First-principles data

Tl2BiP2S7 [C2/c] by DFT-HSE06 => cell parameter a 23.473 Å, lattice parameter b 6.792 Å, c-axis lattice parameter 19.256 Å, angle between the a and c axes 120.05 degrees
SnZr2, slab cut parallel to the (100) plane, thickness ≈ 8 Å by DFT-PBEsol => cell parameter a 4.072 Å, lattice parameter b 8.035 Å, ⟨dNN⟩ 2.918 Å, geometric thickness (center to center of the outermost atoms) 6.397 Å
MgHf3Pt2 [Pmc21] by DFT-r2SCAN => cell parameter a 4.500 Å, lattice parameter b 8.059 Å, c-axis lattice parameter 6.567 Å, ρ 13.25 g cm⁻³, ⟨dNN⟩ 2.667 Å, min. internuclear distance 2.631 Å
HfRuTa6 [No. 69] by DFT-r2SCAN => cell parameter a 6.612 Å, lattice parameter b 6.615 Å, c-axis lattice parameter 12.93 Å, ρ 16.03 g cm⁻³, ⟨dNN⟩ 2.824 Å
Au5W [No. 189], (0001) plane strained biaxially by +2.4% by DFT-r2SCAN => cell parameter a 5.087 Å, c-axis lattice parameter 4.687 Å, ρ 18.47 g cm⁻³, ⟨dNN⟩ 2.838 Å, shortest bond length from Au to its first coordination sphere 2.783 Å, distance from Au to its farthest first-shell neighbor 3.017 Å
FeMnSi2Y [No. 22], I-4m2-ordered by DFT-PBEsol => cell parameter a 5.440 Å, lattice parameter b 5.441 Å, c-axis lattice parameter 10.04 Å, ρ 5.719 g cm⁻³, ⟨dNN⟩ 2.443 Å
orthorhombic Cu2GeSe3 [No. 44], +0.75% uniaxial strain parallel to [010] by DFT-r2SCAN => cell parameter a 3.987 Å, lattice parameter b 11.81 Å, c-axis lattice parameter 5.514 Å, ρ 5.583 g cm⁻³, ⟨dNN⟩ 2.389 Å, shortest bond length from Ge to its first coordination sphere 2.379 Å [measured: Cu2GeSe3 (Imm2): a = 5.589, c = 5.485 Å (298 K, on the paper's own axes); unstrained Cu2GeSe3 (Imm2): density 5.65 g/cm³]
Ag2KPS4 [No. 121] by DFT-r2SCAN => cell parameter a 6.632 Å, c-axis lattice parameter 8.247 Å [measured: a = 6.647, c = 8.169 Å (diffraction)]